First-principles data

NiSi(001) grown on Ni₂Si(100) by r2SCAN+rVV10 -> ideal work of separation (W_sep) 3.57 J/m2, smallest cross-interface atomic separation 2.17 Å, Φ(NiSi) − Φ(Ni₂Si) -0.00464 eV
LaYMgAg (F4̄3m, #216) by DFT-r2SCAN -> volume per atom 27.7 Å³ per atom
ordered Ga₀.₂₅Al₀.₇₅N (Pm, #6) by DFT-r2SCAN -> average atomic basin volume of gallium from Bader analysis 9.0 Å³, average atomic basin volume of aluminum from Bader analysis 3.8 Å³, average atomic basin volume of nitrogen from Bader analysis 16.2 Å³
AcScZn₂Al₂ (P3̄m1, #164) by DFT-r2SCAN -> EFG V_zz (Zn) 4.34 ×10²¹ V/m², Zn quadrupolar asymmetry parameter η_Q 0.00, magnitude of the Zn quadrupole coupling constant 12.8 MHz, position of the highest-frequency peak in the zinc NQR spectrum 3.84 MHz, EFG V_zz (Al) 1.67 ×10²¹ V/m², Al quadrupolar asymmetry parameter η_Q 0.00
C₅H₆NO₇V₃ (P2₁, #4) by r2SCAN+rVV10 -> upper limit on the depth of the polar energy well 44.0 meV/atom, energy of the nonpolar reference structure relative to the polar phase 44.0 meV/atom
Zr2Pd9In (P4/mmm) by DFT-r2SCAN -> lightness (L*) 83, CIELAB red-green coordinate a* -1, CIE b* -2, C*_ab 2
Pr₇AlBr₁₂ (R3̄, #148) by r2SCAN+rVV10 (remark: 4f levels left out) -> theoretical energy gap 0.00 eV
Cr₃Si₄ (I4/mmm, #139) by DFT-PBEsol -> ρ 5.51 g/cc, E_compound − E_competing phases 53 meV/atom, density of states at the Fermi level 0.39 per eV per atom
BaCaCo₂Fe₂O₇ (P1, #1) by r2SCAN+U -> C45 -1.8 GPa, C46 1.4 GPa, C56 2.5 GPa
SrRu₂O₆(101̄1) surface (P3̄1m, #162), 6.8 Å slab by HSEsol -> theoretical direct band gap 0.603 eV; vs measured: bulk SrRu2O6 (P-31m): band gap 0.4 eV (single crystal, 10 K, Ru L3 RIXS)
Tl₂LiMnH₆ (P3̄m1, #164), at the lattice parameters of Cs₂LiMnH₆ by r2SCAN+rVV10 -> theoretical energy gap 0.00 eV
TmMn₁₂ (I4̄m2, #119) by DFT-r2SCAN (remark: 4f moments left out) -> slope of ln(magnetic moment) vs. ln(volume) 0.74, bulk modulus (K) 67.4 GPa
Mg2GeSe4 (Pnma), interstitial Se by r2SCAN with HSE06 band edges (remark: further charges may be stable) -> ZPL position for electron capture by a center of charge +1 1.86 eV, structural relaxation energy after a defect of charge +1 captures an electron 0.68 eV, emission peak energy for radiative electron capture in charge state +1 1.18 eV, 300 K emission peak width (FWHM) for capture of a CBM electron by the +1 charge state 0.45 eV
SbB3O6 (P213) by DFT-r2SCAN -> total magnetic moment per atom 0.00 μB/atom
BaFeTeO₆ (P312, #149) by r2SCAN+U (remark: Force constants that were fitted to randomly displaced supercells do give a clearly imaginary mode, which these waves may have missed) -> average on-site harmonic force constant for barium 82 N/m, average on-site harmonic force constant for iron 366 N/m, average on-site harmonic force constant for tellurium 675 N/m, average on-site harmonic force constant for oxygen 210 N/m
Ba₃ThSe₇ (Imm2, #44) by B3LYP -> volume per atom 33.8 Å³ per atom
Gd₃GaS₆ (Cmc2₁, #36) by DFT-r2SCAN -> ρ 5.19 g/cc, E_compound − E_competing phases -18 meV/atom, cohesion energy 5.25 eV/atom
ordered Ga₀.₈₇₅Al₀.₁₂₅As (F4̄3m, #216), magnesium on the aluminum site (Mg_Al) by r2SCAN with HSE06 band edges -> (0/1−) acceptor level above the valence band 0.04 eV, (0/1−) acceptor level below the conduction band 1.43 eV
HfTi₂NiCu₂Al₃ (Amm2, #38) by DFT-r2SCAN -> Hf 5d projected DOS at the Fermi level (states/eV per Hf atom) 0.59, Ti 3d projected DOS at the Fermi level (states/eV per Ti atom) 0.95, Ni 3d projected DOS at the Fermi level (states/eV per Ni atom) 0.20, Cu 3d projected DOS at the Fermi level (states/eV per Cu atom) 0.13, Al 3p projected DOS at the Fermi level (states/eV per Al atom) 0.19
tetragonal LaVO₄ (I4₁/amd, #141), fluorine on the oxygen site (F_O), at the chemical potential limit most favorable to the defect by r2SCAN with HSE06 band edges -> defect formation energy of the +1 charge state for E_F at the valence band edge -2.37 eV, defect formation energy of the 0 charge state for E_F at the valence band edge 1.06 eV
Ba₂HOAt (C2/m, #12), temp. 300 K by r2SCAN+rVV10 -> median phonon mean free path for heat conduction 9.5 nm, median speed of heat-carrying phonons 1.4 km s⁻¹, thermal-conductivity-weighted median phonon lifetime 8.7 ps
C₁₆H₁₉FO (P2₁, #4) by r2SCAN+rVV10 -> average atomic basin volume of carbon from Bader analysis 8.9 Å³, average atomic basin volume of hydrogen from Bader analysis 6.6 Å³, average atomic basin volume of oxygen from Bader analysis 18.6 Å³, average atomic basin volume of fluorine from Bader analysis 15.0 Å³
Y₂NiSi (P2₁/m, #11) by DFT-r2SCAN -> mean imaginary dielectric constant ε₂ due to interband transitions at wavelengths of 800 to 2500 nm 31
K₅La₄Si₄O₁₆F (I4̄, #82) by DFT-r2SCAN -> electron effective mass m_n* (density of states) 24 m_e, conduction band effective density of states N_c at 300 K 3e+21 cm⁻³, energy difference between the first and second conduction bands 0.03 eV, hole effective mass m_p* 11 m_e, density of states effective mass of holes 14 m_e, effective density of states for holes at T = 300 K 1.3e+21 cm⁻³
ordered Cd₀.₆Hg₀.₄S₀.₈Te₀.₂ (R3m, #160) by Stillinger-Weber (force field) -> lowest optical-branch frequency at the BZ center (negative for an imaginary mode) 34.39 cm-1
AgTiO(AsO4) (C2/c) by DFT-HSE06 -> theoretical energy gap 3.08 eV
Ca₃CdO₄ (Pm3̄m, #221), temperature: 300 by DFT-r2SCAN -> lattice contribution to the thermal conductivity at 300 K, maximized over direction (Boltzmann equation, r2SCAN functional) 12.40 W m⁻¹ K⁻¹, isotopically pure average lattice thermal conductivity at 300 K (r2SCAN, BTE) 12.56 W m⁻¹ K⁻¹, four-phonon scattering fraction for heat-carrying modes at 300 K from the Boltzmann transport equation with r2SCAN 12.0 %, phonon mean free path at 50% cumulative lattice thermal conductivity at 300 K (BTE, r2SCAN) 135.6 nm, κ_L along a at 300 K (BTE, r2SCAN) 12.40 W m⁻¹ K⁻¹, b-axis κ_l at T = 300 K obtained by solving the BTE with the r²SCAN functional 12.40 W m⁻¹ K⁻¹
Li2FeF5 (C2/c), at 300 K by r2SCAN+U -> κ_lat 2.2 W m⁻¹ K⁻¹, isotopically pure κ_ph 2.2 W m⁻¹ K⁻¹, lattice thermal conductivity at a crystallite size of 100 nm 1.9 W m⁻¹ K⁻¹, thermal diffusivity of the lattice 0.66 mm²/s, constant-volume volumetric heat capacity ρc_v 3.26 MJ/(m³ K), heat-capacity-weighted anharmonic phonon linewidth as a percentage of frequency 7.0
Ba₄Pd₂Ag (Cm, #8) by DFT-r2SCAN -> plasma frequency 2.02 eV, RMS Fermi velocity 3.47 ×10⁵ m/s, electrical resistivity times electron MFP 45.3 ×10⁻¹⁶ Ω m², minimum plasma energy ħω_p 1.49 eV, Drude plasma energy (maximum over directions) 2.34 eV, ρλ product along the best axis 36.0 ×10⁻¹⁶ Ω m²
FeIr₅(010) surface (Cm, #8), 4.1 Å slab by PBEsol+DMFT -> maximum dynamically screened moment of a d shell in the paramagnetic state 2.671 Bohr magnetons, maximum instantaneous local moment of a d shell 2.870 Bohr magnetons
Ca₂RhAl₃ (P6₃/mmc, #194) by DFT-r2SCAN -> K_0 77 GPa
CaRuPd₂Ga₄ (R3̄m, #166) by DFT-r2SCAN -> EFG V_zz (Ca) 0.80 ×10²¹ V/m², Ca quadrupolar asymmetry parameter η_Q 0.00, magnitude of the Ca quadrupole coupling constant 0.791 MHz, position of the highest-frequency peak in the calcium NQR spectrum 0.169 MHz, EFG V_zz (Pd) -0.93 ×10²¹ V/m², Pd quadrupolar asymmetry parameter η_Q 0.00